Computed values

Crystal  Space group  System  Theory  Remark  Result  measured
Ba6SnO2  C2/m  -  r2SCAN+rVV10  elastically unstable  elastic stiffness C44 -5.6 GPa; elastic stiffness C55 6.0 GPa; elastic stiffness C66 14.6 GPa; elastic stiffness C15 -1.0 GPa; elastic stiffness C25 0.7 GPa; elastic stiffness C35 2.7 GPa  -
Cu2HgSiTe3Se  Cm  electrons  HSE06+SOC  -  Seebeck coefficient at 300 K and a carrier concentration of 1e+18 cm⁻³ -276 μV/K; Seebeck coefficient at 300 K and a carrier concentration of 1e+19 cm⁻³ -117 μV/K; Seebeck coefficient at 300 K and a carrier concentration of 1e+20 cm⁻³ -42 μV/K  -
Mg2HgSe3  Cc  -  HSE06  -  theoretical max. energy gap near E_F 2.151 eV; theoretical HOMO-LUMO gap 2.151 eV  -
Hf2ZrSn  Cmcm  -  r²SCAN  -  shortest Zr–Sn distance 2.94 angstrom; closest Hf–Hf contact distance 2.97 angstrom  -
EuNiGe3  I4mm  -  r²SCAN  -  G 47.5 GPa; Young's modulus of elasticity 121 GPa; Poisson coefficient 0.28; density 7.75 g cm⁻³; B 90.3 GPa; universal anisotropy index A^U 0.03  bulk modulus 79 GPa (high-pressure XRD)
AgCo2Br6  C2/c  -  r2SCAN+U+rVV10  -  ΔE_hull 65 meV per atom; density 4.70 g cm⁻³  -
kosmochlor (NaCrSi2O6)  -  -  optB88-vdW  -  isotropic modulus of rigidity 73.0 GPa; isotropic Young's modulus 183 GPa; Poisson's ratio (polycrystalline average) 0.252; elastic stiffness c11 224 GPa; elastic stiffness c12 88.9 GPa; elastic stiffness c13 57.9 GPa  -
Sc2Pd4ZnIn  R-3m  -  r²SCAN  -  bulk modulus K 133 GPa  -
cubic ScB12 (110) on a monoclinic Mg3P2O8 (011) substrate  -  -  r2SCAN+rVV10  this method failed a lab check: work of separation  work of interfacial separation 0.86 J m-2  -
Sc5Sn3S  P63/mcm  -  r²SCAN  -  occupation n_3d per Sc atom 1.9; occupied Sc 3d band center relative to the Fermi level -2.06 eV; occupation n_5s per Sn atom 1.4; occupied Sn 5s band center relative to the Fermi level -7.71 eV; occupation n_5p per Sn atom 3.3; occupied Sn 5p band center relative to the Fermi level -2.39 eV  -
GdPdSb  P63mc  -  r²SCAN  -  volume dependence of the magnetic moment, ∂ln m/∂ln V -0.01; B 89.5 GPa  -
Sc3Al3C  Fd-3m  -  r²SCAN  -  DOS at the Fermi level 0.61 per eV per atom  -
Nb4FeNi  P4/mcc  -  r²SCAN  -  G 60.1 GPa; Young's modulus of elasticity 163 GPa; Poisson coefficient 0.36; density 8.55 g cm⁻³; B 189 GPa; universal anisotropy index A^U 0.30  -
tetragonal copper cadmium germanium selenide  -  substitutional N on the Se site, growth conditions giving the lowest defect formation energy  r2SCAN with HSE06 band edges  -  formation energy with the Fermi level at midgap 2.77 eV  -
AgNCS  P21/m  -  MS0  -  m_e* 0.59 m0  -
La3Pd2Ge7  P2/m  -  r²SCAN  -  interband imaginary permittivity ε″ at 3 eV 15; interband imaginary permittivity ε″ at 5 eV 7.8  -
Nb2NiS6  C2/m  -  r2SCAN+rVV10  -  PDOS(E_F) of nickel 3d orbitals per eV per atom of Ni 0.14; PDOS(E_F) of niobium 4d orbitals per eV per atom of Nb 0.37; PDOS(E_F) of sulfur 3p orbitals per eV per atom of S 0.084  -
h-boron nitride  -  B-on-N antisite neighboring substitutional C on the N site  r²SCAN  B_N–C_N(-3) may not be converged  triple acceptor level (3−/2−) above E_v 4.77 eV  -
rhombohedral BiAlO3  -  electron carriers  r2SCAN+SOC  -  highest power factor normalised by the relaxation time at 300 K 8.4 ×10¹⁰ W/(m K² s); highest power factor normalised by the relaxation time at 600 K 23 ×10¹⁰ W/(m K² s); highest power factor normalised by the relaxation time at 900 K 39 ×10¹⁰ W/(m K² s)  -
Ca3Pd2In3Ge  P-62m  -  r²SCAN  -  interband imaginary permittivity ε″ at 3 eV 12; interband imaginary permittivity ε″ at 5 eV 4.3  -
pyrochlore gadolinium titanate  -  Ti 2p3/2 core electrons  HSE06  -  core-level binding energy referenced to the VBM 455.39 eV  -
Zr3Se2  I4/mmm  -  GFN1-xTB (tight binding)  doubtful: it relaxed to a cell whose proportions differ from the given one's by over 8%; without LO-TO splitting  highest-frequency Γ mode without LO–TO splitting 145 cm^-1  -
K3FeSe3  P21/c  -  r2SCAN+rVV10  -  G 9.1 GPa; Young's modulus of elasticity 23.9 GPa; Poisson coefficient 0.30; density 3.26 g cm⁻³; B 19.8 GPa; universal anisotropy index A^U 0.50  -
CdHg2S3  Cc  -  SevenNet-0 (machine-learned potential)  -  G_VRH 8.75 GPa; isotropic Young's modulus in the Voigt–Reuss–Hill (VRH) scheme 24.71 GPa; isotropic Poisson ratio (VRH) 0.412; polycrystalline longitudinal elastic wave velocity v_l 3.052 km s⁻¹; v_t (polycrystal) 1.181 km s⁻¹; Debye characteristic temperature from elastic data 133.1 K  -
collinsite (Ca2Mg(PO4)2·2H2O)  -  mobile holes (h⁺)  HSE06+SOC  -  Seebeck coefficient at 300 K and a carrier concentration of 1e+18 cm⁻³ 650 μV/K; Seebeck coefficient at 300 K and a carrier concentration of 1e+19 cm⁻³ 452 μV/K; Seebeck coefficient at 300 K and a carrier concentration of 1e+20 cm⁻³ 259 μV/K; Seebeck coefficient at 300 K and a carrier concentration of 1e+21 cm⁻³ 98 μV/K  -
SrMgAl  C2/m  -  r²SCAN  -  heat of formation -0.17 eV/atom  -
SrSc4Ag5  P4/mmm  -  r²SCAN  -  average QTAIM atomic volume of Sr 20.3 Å^3; average QTAIM atomic volume of Sc 12.3 Å^3; average QTAIM atomic volume of Ag 29.0 Å^3  -
SmCrCoSi2  P4/nmm  (1 0 3)-oriented surface  r²SCAN  -  E_surf 1.60 J m-2  -
HfNbC2  R3m  -  PBEsol  -  volume per atom 11.9 Å³ per atom  -
GaSe2  P1  -  r²SCAN  -  r²SCAN energy gap without spin-orbit interaction 1.07 eV  -
Ca3MnO4  C2/m  -  r2SCAN+U and HSE06  -  static dielectric constant κ 18.5  -
Be5Te3Se2  I-4m2  substitutional Sb on the Te site, direct coordinates 0 0.5 0.25, Wyckoff symbol 2c  r2SCAN with HSE06 band edges  further charges may be stable  number of unpaired spins in charge state 0 1; number of unpaired spins in charge state -1 0.00  -